Simulation summary

NiSiS (Pca21)
functional: DFT-r2SCAN
computed smallest direct band-gap energy Eg,dir: 0.85 eV

Mg₂TiGeO₆ (R3)
functional: r²SCANh
computed smallest direct band-gap energy Eg,dir: 4.79 eV
mass per unit volume: 4.46 g/cc
signed distance to the hull of all other phases (positive above): 31 meV atom⁻¹

TlHgF₂ (I4/mmm)
functional: DFT-HSE06
computed smallest direct band-gap energy Eg,dir: 3.60 eV

Rb₂PtSb₂ (Cmcm)
functional: DFT-HSE06
computed smallest direct band-gap energy Eg,dir: 1.24 eV

VO (Pmmn)
functional: r²SCANh
computed smallest direct band-gap energy Eg,dir: 3.24 eV
mass per unit volume: 5.66 g/cc
observed: VO (rock salt, Fm-3m): density = 5.55 g/cm³ (298.15 K, highly defective lattice, about 15% below X-ray density, pyknometry)

Mn₂VF₆ (P312)
functional: r²SCAN+U
computed smallest direct band-gap energy Eg,dir: 2.05 eV

double perovskite Sr₂SmTaO₆
functional: DFT-HSE06
remark: 4f levels left out
computed smallest direct band-gap energy Eg,dir: 5.48 eV

ThNI (P4/nmm)
functional: r²SCAN+rVV10
computed smallest direct band-gap energy Eg,dir: 3.04 eV

CuNi3O4 (Cmmm)
functional: r²SCAN+U
computed smallest direct band-gap energy Eg,dir: 0.92 eV

YHgF₃ (Pm3̄m)
functional: DFT-PBE
computed smallest direct band-gap energy Eg,dir: 3.72 eV

CsPH₂ (P2₁/m)
functional: DFT-r2SCAN
computed smallest direct band-gap energy Eg,dir: 2.46 eV

Cs2LiScF6 (Fm-3m)
functional: DFT-HSE06
computed smallest direct band-gap energy Eg,dir: 9.15 eV

RuMo2Se4 (P-1)
functional: DFT-HSE06
computed smallest direct band-gap energy Eg,dir: 0.92 eV
observed: RuMo2Se4 (Chevrel phase, R-3): band gap = 1.3 eV

K₄TeS₂ (R3̄m)
functional: DFT-HSE06
computed smallest direct band-gap energy Eg,dir: 2.42 eV

Li₂CoRhO₄ (R3̄m)
functional: r²SCAN+rVV10
computed smallest direct band-gap energy Eg,dir: 1.47 eV

Rb₄OF₂ (I4/mmm)
functional: DFT-r2SCAN
computed smallest direct band-gap energy Eg,dir: 2.13 eV

Cs₂Te₅ (Cmcm)
functional: DFT-HSE06
computed smallest direct band-gap energy Eg,dir: 0.91 eV

La₂UO₆ (P3̄m1)
functional: DFT-HSE06
computed smallest direct band-gap energy Eg,dir: 3.32 eV

NaLi₂H₃ (C2/m)
functional: DFT-HSE06
computed smallest direct band-gap energy Eg,dir: 4.80 eV

YMgTl (F4̄3m)
functional: DFT-HSE06
computed smallest direct band-gap energy Eg,dir: 0.64 eV

BN (P6̄m2)
functional: DFT-HSE06
computed smallest direct band-gap energy Eg,dir: 5.98 eV
mass per unit volume: 1.70 g/cc
signed distance to the hull of all other phases (positive above): -1207 meV atom⁻¹
observed: BN (hexagonal (layered), P63/mmc): smallest direct gap = 6.42 eV (film, 300 K, photocurrent excitation spectroscopy); BN (phase not stated): density = 2.18 g/cm³ (polycrystal, pyrolytic BN, zero porosity)

AgHTeO3 (P21)
functional: r²SCANh
computed smallest direct band-gap energy Eg,dir: 3.54 eV
mass per unit volume: 5.43 g/cc
signed distance to the hull of all other phases (positive above): 76 meV atom⁻¹

Rb₂Po₂O₅ (Ima2)
functional: DFT-HSE06
computed smallest direct band-gap energy Eg,dir: 3.64 eV

Al₄CS₄ (Cmc2₁)
functional: DFT-r2SCAN
computed smallest direct band-gap energy Eg,dir: 3.12 eV